Calculated properties

compound & symmetry & theory & V/N [Å³/atom] & measured \\
\hline
monoclinic NiPdAg$_2$O$_4$ & P2/m, No. 10 & r2SCAN+rVV10 & 12.4 & - \\
rhombohedral Ba$_6$PtCu & R$\bar{3}$, No. 148 & r²SCAN & 51.6 & - \\
orthorhombic Pt$_3$Zn$_2$Ga & Cmmm, No. 65 & r²SCAN & 14.3 & - \\
orthorhombic LaNiCu$_2$ & Pmma, No. 51 & r2SCAN+rVV10 & 16.8 & - \\
La3Pt4Al2 & C2/m & r²SCAN & 22.4 & - \\
YRuSi & Pnma & r²SCAN & 17.9 & - \\
orthorhombic In$_4$HgTe$_3$ & Pmmm, No. 47 & r²SCAN & 30.2 & - \\
monoclinic CaZn$_3$Se$_4$ & Pm, No. 6 & GGA-PBEsol & 25.0 & - \\
orthorhombic LaMg$_4$Ag & Pmma, No. 51 & r²SCAN & 24.8 & - \\
monoclinic ordered InAl$_{0.5}$Ga$_{0.5}$O$_3$ & Cm, No. 8 & LDA & 11.9 & - \\
orthorhombic RuIr$_2$ZnGa$_2$Ge$_2$ & Pnna, No. 52 & r²SCAN & 15.0 & - \\
monoclinic Bi$_2$SbSe$_4$ & C2/m, No. 12 & r2SCAN+rVV10 & 30.1 & - \\
PbSeO3 & P21/m & r2SCAN+rVV10 & 15.5 & volume 16.00 Å³/atom (diffraction) \\
monoclinic Ba$_2$SrRe$_2$N$_6$ & C2/m, No. 12 & r²SCAN & 19.4 & - \\
tetragonal Cu$_2$TlAlSe$_4$ & I$\bar{4}$, No. 82 & HSE & 23.8 & - \\
Ba4Si2Te5S3 & P1 & GGA-PBEsol & 34.0 & - \\
orthorhombic BaB$_2$O$_4$ & Aea2, No. 41 & r2SCAN+rVV10 & 13.8 & BaB2O4 (R3c): volume 13.75 Å³/atom (98 K, diffraction) \\
tetragonal Na$_2$SnBrI$_3$ & I4mm, No. 107 & GGA-PBEsol & 42.2 & - \\
monoclinic SrMn$_3$O$_4$ & P2$_1$, No. 4 & r2SCAN+U & 12.8 & - \\
orthorhombic GeS$_2$ & F222, No. 22 & r²SCAN & 50.9 & GeS2 (I-42d): volume 22.88 Å³/atom (diffraction) \\
triclinic CuCoO(AsO$_4$) & P$\bar{1}$, No. 2 & r2SCAN+U+rVV10 & 10.7 & - \\
ZrGeO4 & I-4m2 & rSCAN & 12.4 & ZrGeO4 (I41/a): volume 10.41 Å³/atom (diffraction) \\
orthorhombic SrPdCu$_2$Si & Imm2, No. 44 & r²SCAN & 18.0 & - \\
tetragonal U$_2$SnN$_2$ & I4/mmm, No. 139 & r²SCAN & 19.3 & - \\